Calculated properties

GW (G0W0 from PBE) predicts that rock-salt SrTe [Fm-3m] has a theoretical smallest direct gap of 3.596 eV. Experimentally, it has a smallest direct gap of 3.6 eV (optical spectroscopy).

r2SCAN+rVV10 gives ScInAlN3 [Imm2] a theoretical smallest direct gap of 2.603 eV.

r2SCAN+rVV10 predicts that WSeTe [P-6m2] has a theoretical widest gap near the Fermi level of 0.628 eV and a theoretical gap between filled and empty levels of 0.628 eV.

PBEsol+DMFT at 600 K with a fixed double counting, paramagnetic gives CaFeB [P4/nmm] a paramagnet's gap by DMFT of 0.0 eV, a mass enhancement by DMFT of 1.6, an electronic heat capacity coefficient γ by DMFT, per formula unit of 19.6 mJ/(mol K²), a largest instantaneous local moment along one axis by DMFT of 1.75 μB and a paramagnet's largest lasting local moment along one axis by DMFT of 0.5 μB.

r2SCAN gives LiPt3Sn2 [P-3m1] a density of 13.57 g/cm³, an energy above competing phases of 73 meV/atom, a cohesive energy of 4.77 eV/atom and a states at Fermi level of 0.25 per eV per atom.

r2SCAN+U+rVV10 predicts that FeGaCl3 [P-1] has a formation energy of -0.98 eV/atom.

r2SCAN predicts that MnCoGe2 [P21] has a net magnetic moment of 0.00 μB/atom.

PBEsol predicts that 2H-ZnS (-1% [0001] uniaxial strain) has a mean transverse strain of 0.251 %.